[r²SCAN] Cs₂Be₂(SO₄)₃ (P1): computed smallest direct gap = 6.23 eV
[r²SCAN] KFeO₂ (Ima2): computed smallest direct gap = 2.82 eV
[HSE] PbSn(BO₃)₂ (R3̄): computed smallest direct gap = 5.53 eV
[HSE] YScS₃ (Pnma): computed smallest direct gap = 2.95 eV, calculated density = 3.60 g/cm³, energy relative to the most stable decomposition products = 22 meV atom⁻¹; vs experiment: YScS3 (orthorhombic, Pna21): density = 3.63 g/cm³ (single crystal, X-ray density)
[HSEsol] defect chalcopyrite ZnGa₂S₄: computed smallest direct gap = 3.53 eV, calculated density = 3.87 g/cm³, energy relative to the most stable decomposition products = -31 meV atom⁻¹; vs experiment: density = 3.8 g/cm³ (defect chalcopyrite, structure uncertain)
[r²SCAN+U] Ag₅Mn₄O₁₀ (P1): computed smallest direct gap = 0.37 eV
[rev-vdW-DF2] AlICl₄ (C2/c): computed smallest direct gap = 1.58 eV
[r²SCAN] NaLiThN2 (P-3m1): computed smallest direct gap = 2.62 eV
[HSE] B-beta CsSnI₃: computed smallest direct gap = 0.83 eV
[HSEsol] BaCuScS₃ (P2₁/m): computed smallest direct gap = 1.40 eV, calculated density = 4.39 g/cm³, energy relative to the most stable decomposition products = 28 meV atom⁻¹; vs experiment: BaCuScS3 (Cmcm): band gap = 2.06 eV (powder, diffuse reflection spectroscopy)
[HSE] KCuS (P6₃/mmc): computed smallest direct gap = 1.73 eV
[r²SCAN+rVV10] CsAgZnS₂ (Cmme): computed smallest direct gap = 2.66 eV; vs experiment: band gap = 2.12 eV (UV-vis diffuse reflectance)